First-principles data

* WZn$_{2}$O$_{4}$ in C2/c, #15: r2SCAN+U electronic permittivity 6.33, ionic permittivity 13.3, refractive index 2.52, birefringence 0.266, reflectance below the gap 0.186, electronic polarisability 14.3 Å³ per formula unit
* MoAg$_{2}$O$_{2}$F$_{4}$ in C2/m, #12: HSE electronic permittivity 3.75, refractive index 1.94, birefringence 0.502, reflectance below the gap 0.102, electronic polarisability 13.5 Å³ per formula unit
* CoTaGe in F$\bar{4}$3m, #216: HSE electronic permittivity 17.1, refractive index 4.14, birefringence 0.000, reflectance below the gap 0.373, electronic polarisability 9.14 Å³ per formula unit
* aragonite CaCO3 in Pnma: r²SCAN electronic permittivity 2.76, ionic permittivity 6.33, refractive index 1.66, birefringence 0.159, reflectance below the gap 0.062, electronic polarisability 4.95 Å³ per formula unit [observed: refractive index 1.632 (aragonite, at 589 nm, mean refractive index over directions), size of the birefringence 0.155 (aragonite, at 589 nm, gamma minus alpha); CaCO3 (R-3c): electronic permittivity 2.63 (in the basal plane, infrared reflectance)]
* Cr$_{2}$Al$_{4}$O$_{9}$ in P$\bar{3}$c1, #165: HSE electronic permittivity 3.72, refractive index 1.93, birefringence 0.005, reflectance below the gap 0.101, electronic polarisability 15.2 Å³ per formula unit
* In$_{2}$SrP$_{2}$ in R$\bar{3}$m, #166: HSE electronic permittivity 9.66, refractive index 3.11, birefringence 0.105, reflectance below the gap 0.263, electronic polarisability 23.1 Å³ per formula unit
* Fe$_{3}$Sr$_{3}$N$_{5}$ in P$\bar{1}$, #2: HSE electronic permittivity 7.12, refractive index 2.67, birefringence 0.195, reflectance below the gap 0.207, electronic polarisability 26.1 Å³ per formula unit
* lithium hypophosphite in C2/m, #12: HSE electronic permittivity 2.16, refractive index 1.47, birefringence 0.065, reflectance below the gap 0.036, electronic polarisability 4.86 Å³ per formula unit